First-principles data

FeHf2LiO6 (R3), on the lattice of LiFeTi2O6 | DFT-HSE06 | maximum atom-resolved spin moment 4.124 μ_B
CoCu2Ni3 (110) surface (P4mm), 5.2 Å film | r2SCAN+rVV10 | maximum atom-resolved spin moment 2.095 μ_B
LiS2Sm (Fd-3m) | v2-sregTM | maximum atom-resolved spin moment 5.007 μ_B
IrMnO4 (C2/m) | HSE06+D3(BJ) (remark: doubtful) | maximum atom-resolved spin moment 3.296 μ_B
CrO4V (C2/m) | DFT-HSE06 | maximum atom-resolved spin moment 2.501 μ_B; vs measured: CrO4V (CrO4V type, Cmcm): ordered moment = 2.1 μB (for Cr, neutron diffraction)
F6SrVZn (P312) | DFT-r2SCAN | maximum atom-resolved spin moment 2.430 μ_B
C16H28CuN2O2 (C2/c) | MS-PBEl | maximum atom-resolved spin moment 0.616 μ_B
CaCr4MnSe8 (F-43m) | DFT-HSE06 | maximum atom-resolved spin moment 4.559 μ_B
IrLi4O4 (C2/m) | vdW-DF-C09 (remark: not the ground state) | maximum atom-resolved spin moment 1.606 μ_B
BiCa2O6Os (R-3), -3% biaxial strain in the (0001) plane, other dimensions held | optB88-vdW | maximum atom-resolved spin moment 1.764 μ_B
N6Zn (C2), Mo atom occupying a Zn lattice site (MoZn), 12.5% Mo | DFT-r2SCAN (remark: doubtful: differences from other cells or methods may come from unequal k-meshes, smearings or other settings) | maximum atom-resolved spin moment 1.103 μ_B
ClNU (P4/nmm), +3% uniaxial strain along [001] | DFT-HSE06 | maximum atom-resolved spin moment 1.572 μ_B
MnS2 (P63mc), spins 90° spiral | rev-vdW-DF2 | maximum atom-resolved spin moment 2.720 μ_B | energy relative to the ferromagnetically initialized state -2.424 meV per Mn atom; vs measured: MnS2 (Pa-3): ordered moment = 5 μB (for Mn, 4.2 K)
CrS3Sb (Pnma) | GAM | maximum atom-resolved spin moment 3.217 μ_B; vs measured: ordered moment = 2.37 μB (for Cr, neutron powder diffraction)
ordered VMo0.5W0.5O5 (P-4) | HISS (remark: not the ground state) | maximum atom-resolved spin moment 0.785 μ_B
As2MnO6 (P-31m), spins parallel | DFT-PBEsol | maximum atom-resolved spin moment 4.492 μ_B
Br6CrNa3 (P-31c), on the lattice of Na3CrCl6 | DFT (LDA) | maximum atom-resolved spin moment 3.203 μ_B
hexagonal O3Pu2, +1.2% uniaxial strain along [11-20] | SOGGA11 | maximum atom-resolved spin moment 4.939 μ_B; vs measured: O3Pu2 (P-3m1): ordered moment = 0.6 μB (for Pu, below 19 K, by neutron diffraction, on a polycrystal)
CaMnO6Si2 (R-3), -1% uniaxial strain along [11-20] | DFT-r2SCAN | maximum atom-resolved spin moment 4.432 μ_B | E_strained − E_unstrained 0.453 meV per atom | uniaxial stress (+ tensile, − compressive) -1.125 GPa
TiCl3 (C2/c) | r2SCAN+D3(BJ)-ATM | maximum atom-resolved spin moment 0.826 μ_B
BiVCl6 (R-3), -2% uniaxial strain along [0001] | DFT-HSE06 | maximum atom-resolved spin moment 1.877 μ_B
AlVO3 (C2/m) | AM05 | maximum atom-resolved spin moment 1.857 μ_B
TiVCl6 (C2/m) | rVV10 | maximum atom-resolved spin moment 2.086 μ_B
CuF4Na2 (P21/c), +2.4% biaxial strain in the (010) plane, other dimensions held | DFT-HSE06 | maximum atom-resolved spin moment 0.810 μ_B
AgCo3Ru2 (P4/mmm) | r2SCAN+SOC | maximum atom-resolved spin moment 1.910 μ_B | largest orbital moment magnitude on any atom 0.077 μ_B
Cr2O3 (Immm), spins up-up-down | WC | maximum atom-resolved spin moment 2.727 μ_B | magnetic energy difference ΔE vs. the FM-start calculation -52.09 meV per Cr atom; vs measured: Cr2O3 (R-3c): ordered moment = 2.76 μB (for Cr, extrapolated to 0 K)
Au2V (Cmcm) | DFT-HSE06 | maximum atom-resolved spin moment 2.420 μ_B
CuFr2I6Mo (Fm-3m), at 0.5 GPa | DFT-PBEsol (remark: not the ground state) | maximum atom-resolved spin moment 2.379 μ_B
MnSnS4 (P2/m), spins alternating (010) planes | rev-vdW-DF2 | maximum atom-resolved spin moment 2.735 μ_B | total energy relative to the ferromagnetically initialized calculation 63.21 meV per Mn atom
MoO6TiZr (Cm), on the lattice of HfZrMoO6 | rMS-RPBEl | maximum atom-resolved spin moment 1.646 μ_B
ErRbTe2 (R-3m), on the lattice of KErTe2 | DFT-HSE06 | maximum atom-resolved spin moment 3.010 μ_B
Cl4MoOTl (C2) | PBEsol+SOC | maximum atom-resolved spin moment 0.767 μ_B | largest orbital moment magnitude on any atom 0.033 μ_B